Zr2RhH4 [#140] | DFT (r2SCAN) | atomic volume: 9 A^3/atom
LiAl7 [#123] | DFT (PBEsol) | atomic volume: 16 A^3/atom
NbHfCN [#123] | AM05 | atomic volume: 11 A^3/atom
IrBeSi [#62] | DFT (r2SCAN) | atomic volume: 12 A^3/atom
RbCu2As4 [#131] | r²SCAN+rVV10 | atomic volume: 23 A^3/atom
MgPb3Se4 [#221] | DFT (r2SCAN) | atomic volume: 28 A^3/atom
TeBr2F2 [#42] | DFT (r2SCAN) | atomic volume: 28 A^3/atom
Rb2LiPS4 [#15] | DFT (r2SCAN) | atomic volume: 28 A^3/atom
ZrReGe [P-62m] | DFT (r2SCAN) | atomic volume: 17 A^3/atom
antifluorite Na2Se [#225] | PET-OMAD-S (machine-learned potential) | atomic volume: 26 A^3/atom [experimental value: volume 26.31 Å³/atom (diffraction)]
LiPbF3 [Imma] | DFT (PBE) | atomic volume: 13 A^3/atom
Cu3TaSe2S2 [Cmm2] | DFT (r2SCAN) | atomic volume: 22 A^3/atom
KScO2 [#166] | hybrid DFT (HSE06) | atomic volume: 14 A^3/atom
Cs2Zn5O6 [#22] | r²SCAN+rVV10 | atomic volume: 18 A^3/atom
ZrTiS2Se2 [#6], -1.2% biaxial strain in the (100) plane | PBE+D3(BJ) | atomic volume: 21 A^3/atom
CuAu-ordered Ga2PAs, -3% biaxial strain in the (001) plane | DFT (LDA) | atomic volume: 20 A^3/atom